Simulation summary

V2Ni3Ga [Cmmm] | r2SCAN meta-GGA | elastic constant (C11): 231 GPa | elastic constant (C12): 133 GPa | elastic constant (C13): 169 GPa | elastic constant (C22): 225 GPa | elastic constant (C23): 188 GPa | elastic constant (C33): 253 GPa
NdOs4As12 [Im-3], 189Os Mössbauer spectroscopy | r2SCAN meta-GGA | isomer shift against a source of ¹⁸⁹Ir (Os): 0.44 mm/s
MnH2Se2 [C2/m] | r2SCAN+rVV10 | interband onset: 0.66 eV | sunlight absorbed by an opaque piece: 63 % | daylight through a 10 nm film: 48 % | width of hyperbolic range: 0.00 eV | mean interband ε2 from 800 to 2500 nm: 8.7
TiVO4(NO3) [Pcca] | r2SCAN+rVV10 | density: 2.76 g/cm³ | energy above competing phases: 29 meV/atom | cohesive energy: 5.41 eV/atom
Co2HfSi [Cmcm] | r2SCAN meta-GGA | field gradient Vzz (Co): 5.26 ×10²¹ V/m² | field gradient's asymmetry (Co): 0.29 | quadrupole coupling size (Co): 53.4 MHz | highest NQR line (Co): 11.4 MHz | field gradient Vzz (Hf): 9.14 ×10²¹ V/m² | field gradient's asymmetry (Hf): 0.80
Co5CuTi6 [Cmmm] | PBEsol+DMFT | largest lasting moment of a d shell in the paramagnet: 0.416 μB | largest instantaneous moment of a d shell: 1.635 μB | mass enhancement of the quasiparticles: 1.501
GaO [Imm2], at T = 300 K | r2SCAN meta-GGA | frequency below which heat is carried (50%): 74 cm-1 | frequency below which heat is carried (90%): 167 cm-1
ZnTe [P63mc], antisite Zn on the Te sublattice (ZnTe), 2b site at fractional coordinates 1/3, 2/3, 0.22, optimal growth conditions for forming this defect | r2SCAN+rVV10 with HSE06 band edges | formation energy with Fermi level in mid gap: 2.53 eV
C3H11IN2 [P21/c] | r2SCAN+rVV10 | volume: 9.9 Å³/atom; vs lab value: volume = 10.55 Å³/atom (100 K, diffraction)
ScCu2Ag [Fm-3m] | r2SCAN meta-GGA | energy of formation: -0.13 eV/atom
YbHCl [P4/nmm] | HSE06 hybrid DFT | calculated band gap: 2.57 eV
ZnIn [P63/mmc] | r2SCAN meta-GGA | electrons per atom (filled shells, Zn 3d): 9.9 | band centre from the Fermi level (filled shells, Zn 3d): -7.83 eV | electrons per atom (filled shells, In 5s): 1.5 | band centre from the Fermi level (filled shells, In 5s): -5.17 eV | electrons per atom (filled shells, In 5p): 2.4 | band centre from the Fermi level (filled shells, In 5p): -3.16 eV
CsK5F6 [C2/m] | r2SCAN meta-GGA | energy of formation: -2.90 eV/atom
NaZnUN3 [P21/m] | r2SCAN meta-GGA | hole mass (at 5° from [101]): 0.59 m_e | hole mass (along b): 2.3 m_e | hole mass (at 14° from [10−1]): 16 m_e
orthorhombic perovskite YCoO3, Co vacancy defect (VCo) | r2SCAN with HSE06 band edges (remark: further charges may be stable) | emission width at 300 K (electron capture at charge -2): 0.46 eV
Mo2TeI2 [Cmcm] | HSE06 hybrid DFT | calculated band gap: 0.85 eV
C16H13ClFN3O2S [P-1] | r2SCAN+rVV10 shifted to the HSE06 gap | calculated onset above band gap: 0.22 eV | onset of direct absorption at 10 per μm: 2.97 eV | direct absorption at 589 nm: 0.00 per μm | efficiency of an ideal solar cell 0.5 μm thick by direct absorption: 7.4 %
AgMgPt2O6 [Cmmm], at T = 600 K | r2SCAN meta-GGA | lattice thermal conductivity (a): 6.8 W/(m K) | lattice thermal conductivity (b): 4.6 W/(m K) | lattice thermal conductivity (c): 12 W/(m K)
RbCr3S3 [P63/m], at T = 600 K | r2SCAN meta-GGA | frequency below which heat is carried in 100 nm grains (50%): 99 cm-1 | frequency below which heat is carried in 100 nm grains (90%): 197 cm-1
rhombohedral Ba3Nb2O8(01-12) covered by orthorhombic PbZrO3(100) | r2SCAN+rVV10 | work of separation: 1.03 J/m² | shortest distance across: 2.05 Å | interface dipole: -0.05 eV
In3AsTeSe2 [Cm] | r2SCAN+SOC (remark: The undoped crystal's own electrons and holes change the coefficient by 10 μV/K or more up to 10¹⁹ per cm³ at 900 K, and the second set's often at heavier doping and lower temperature too. Those values hang on the gap, and on giving electrons and holes the same relaxation time. r2SCAN usually makes a gap too narrow. HSE06 gives these bands a gap of 1.10 eV) | undoped Seebeck coefficient (600 K): -416 μV/K | undoped Seebeck coefficient (900 K): -289 μV/K
SrSn(PO4)2 [C2/c], interstitial Sn (Sn_{i}) | DD-RSH-CAM (remark: further charges may be stable) | transition level above valence band (+4/+2): 2.45 eV | transition level below conduction band (+4/+2): 5.93 eV | transition level above valence band (+2/0): 5.44 eV | transition level below conduction band (+2/0): 2.95 eV
CaLa2In3 [P-3m1] | r2SCAN meta-GGA | electrons per atom (filled shells, La 5d): 2.3 | band centre from the Fermi level (filled shells, La 5d): -1.94 eV | electrons per atom (filled shells, La 4f): 0.1 | band centre from the Fermi level (filled shells, La 4f): -0.94 eV | electrons per atom (filled shells, In 5s): 1.3 | band centre from the Fermi level (filled shells, In 5s): -5.41 eV
Nb6WIr [Amm2], Sn-on-Nb substitution (SnNb) (site 2 of 4), 16.7% Sn-doped | r2SCAN meta-GGA | density of states within about 0.4 eV of the Fermi level: 0.709 states/eV per atom